TlBiCdCl6 [P-31c]; r²SCAN+rVV10; Cd 4d electron count per atom (filled states): 10; cadmium 4d band centre (filled states only, valence band top at zero): -7.15 eV; Cl 3p electron count per atom (filled states): 5.5; chlorine 3p band centre (filled states only, valence band top at zero): -2.06 eV
Ca3PdAg2 [Cmmm]; DFT-r2SCAN; absorption cross section per particle volume (C_abs/V) for a small sphere immersed in water, 400 to 700 nm: 47 μm²/μm³; absorption cross section per particle volume (C_abs/V) for a small sphere immersed in water, 700 to 1350 nm: 5.0 μm²/μm³
Cs2Sr2PBi [P4mm], biaxially strained by +1.5% in the (100) plane; DFT-PBEsol; lowest optical phonon frequency at Γ (imaginary shown as negative): 21.39 cm-1
orthorhombic LaYO3 [Pnma]; DFT-r2SCAN; mean atomic volume: 15.3 A^3/atom
calcium gallium sulfide [Fddd], N_S defect, Wyck. 32h, x/a = 0.0, y/b = 0.34, z/c = 0.5, allowed chemical potentials that minimize the defect's E_f; r²SCAN with HSE06 band edges; energy of formation for net charge +1 with the electron chemical potential at the VBM: 3.91 eV; energy of formation for net charge 0 with the electron chemical potential at the VBM: 2.95 eV; energy of formation for net charge -1 with the electron chemical potential at the VBM: 3.86 eV
Pd12Au3Zn [P4/mmm]; DFT-r2SCAN; compression modulus: 175 GPa
Cr5Te4Se4 [C2/m]; DFT-r2SCAN; d(log moment)/d(log volume): 0.52; modulus of hydrostatic compression: 48.9 GPa
KSrMnBr5 [C2/c]; r²SCAN+U+rVV10; calculated E_gap: 4.26 eV
BaMgO2 [P3_121]; DFT-r2SCAN; E_form: -2.81 eV per atom
Sr2NpTiO6 [C2/m]; r²SCAN shifted to the HSE06 gap; direct absorption onset at α = 1 μm⁻¹: 2.98 eV; calculated absorption edge offset above E_g: 0.06 eV; direct absorption onset at α = 10 μm⁻¹: 3.06 eV; optical absorption coefficient for vertical transitions at a wavelength of 589 nm: 0.00 per μm; theoretical maximum power conversion efficiency of a 0.5 μm thick solar cell from direct absorption: 5.0 %
ScHf2Pd3 [P4/mmm]; DFT-r2SCAN; R(450 nm): 21 %; R(550 nm): 50 %; R(633 nm): 62 %; R(650 nm): 64 %
LiNbO3-type magnesium metatitanate; DFT-r2SCAN; highest phonon frequency ω_max: 834 cm-1; maximum longitudinal phonon frequency at the Gamma point: 834 cm-1; ⟨ω_ph⟩: 402 cm-1; T_D derived from the average phonon frequency: 770 K; largest phonon DOS gap: 103 cm-1; ZPE: 74.7 meV per atom; vs expt.: MgTiO3 (R-3): Debye temperature 687 K (from elastic constants, from the density and sound velocities measured by Liebermann)
K4HgAs2 [R-3m]; HSE06+D3; total magnetic moment per atom: 0.00 Bohr magnetons per atom
YbTe [Fm-3m]; DFT-HSE06; calculated smallest direct gap: 1.76 eV
Rh2CuAl4 [P4/mmm]; DFT-r2SCAN; plasma frequency ω_p: 6.93 eV; RMS Fermi velocity: 8.08 ×10⁵ m/s; ρ_0λ product: 8.59 ×10⁻¹⁶ Ω m²; minimum plasma energy ħω_p: 6.55 eV; ω_p,max: 7.12 eV; ρ_0λ along the best axis: 8.15 ×10⁻¹⁶ Ω m²
Zn2In3AlO8 [R-3m]; HSEsol; calculated lowest direct band-gap energy E_dir: 3.199 eV
V4ZnC3 [P63/mmc]; DFT-r2SCAN; plasma frequency ω_p: 1.78 eV; RMS Fermi velocity: 1.86 ×10⁵ m/s; ρ_0λ product: 31.5 ×10⁻¹⁶ Ω m²; minimum plasma energy ħω_p: 1.23 eV; ω_p,max: 2.01 eV; ρ_0λ along the best axis: 25.2 ×10⁻¹⁶ Ω m²
AgZnGaTe3 [Cm]; r²SCAN+rVV10 and r²SCAN (remark: signs depend on the cell's orientation); piezoelectric stress coefficient e31: 0.03 C m⁻²; piezoelectric stress coefficient e32: 0.04 C m⁻²; piezoelectric stress coefficient e33: 0.03 C m⁻²; piezoelectric stress coefficient e35: 0.00 C m⁻²
NaInGeS4 [Cmcm]; r²SCAN with spin–orbit coupling; valence-band spin splitting: 0.00 meV; valence-band spin-splitting constant: 0.00 eV Å; spin-orbit-induced spin splitting in the conduction band: 0.00 meV; conduction-band spin-splitting constant α: 0.00 eV Å
γ-dicalcium germanate, La_Ca defect, 4c site (0.22, 0.25, 0.49), most favorable growth conditions for this defect; r²SCAN with HSE06 band edges; defect formation energy at mid-gap: -0.66 eV
Ta2CoAs [P2_1/m]; DFT-r2SCAN; unsigned quadrupole coupling constant (QCC) of As: 6.03 MHz; highest zero-field quadrupole resonance frequency of the As nuclei: 3.43 MHz
I4mm BaSrTi2O6(110) [perovskite (100)] on Pnma CaZrO3(010); r²SCAN+rVV10 with HSE06 band edges; E_v(BaSrTi2O6) - E_v(CaZrO3): 0.49 eV; E_c(BaSrTi2O6) - E_c(CaZrO3): -1.84 eV
IrRhCdAl [F-43m]; DFT-HSE06; E_form: -0.56 eV per atom
SrYbH2Cl2 [P4mm]; DFT-r2SCAN; Yb 5d electron count per atom (filled states): 1.2; ytterbium 5d band centre (filled states only, valence band top at zero): -5.43 eV; Yb 4f electron count per atom (filled states): 13.9; ytterbium 4f band centre (filled states only, valence band top at zero): -0.05 eV; H 1s electron count per atom (filled states): 1.4; hydrogen 1s band centre (filled states only, valence band top at zero): -4.61 eV
AgAuTe2 [P4/mmm]; DFT-r2SCAN; calculated E_g (with SOC): 0.00 eV
Si3N4, As migration by the interstitial mechanism, β-phase, charge -1; RPA+ on HSE06's orbitals (remark: this method missed its lab check); energy barrier to migration along [0 0 1]: 0.36 eV
CaZn4 [Cmcm]; DFT-r2SCAN; R(450 nm): 68 %; R(550 nm): 71 %; R(633 nm): 76 %; R(650 nm): 76 %
Sn5GeC4 [Imm2]; DFT-r2SCAN; E_form: 0.75 eV per atom
PdAg2Au6 [C2/m]; DFT-r2SCAN; unscreened free-electron (Drude) plasma energy: 6.89 eV; smallest principal Drude plasma energy ħω_p: 6.36 eV; plasmonic FOM (−Re ε/Im ε) at 633 nm: 0.78; solar absorptance of an opaque sample: 28 %; VLT (10 nm film): 37 %; bandwidth of hyperbolic dispersion: 0.00 eV
CuAgSb [F-43m]; DFT-r2SCAN; absorption cross section per particle volume (C_abs/V) for a small sphere immersed in water, 400 to 700 nm: 17 μm²/μm³; absorption cross section per particle volume (C_abs/V) for a small sphere immersed in water, 700 to 1350 nm: 5.2 μm²/μm³
Pd3Au3Zn2 [P-62m]; DFT-r2SCAN; distance between the nearest palladium and zinc atoms: 2.60 Å; distance between the nearest gold and zinc atoms: 2.73 Å
MgLi2SiTe4 [I-42m], uniaxial ε_[100] = +2%, ε_⊥ = 0; r²SCAN+SOC; E(ε) − E(0): 1.616 meV per atom; applied uniaxial stress (σ > 0 for tension): 0.846 GPa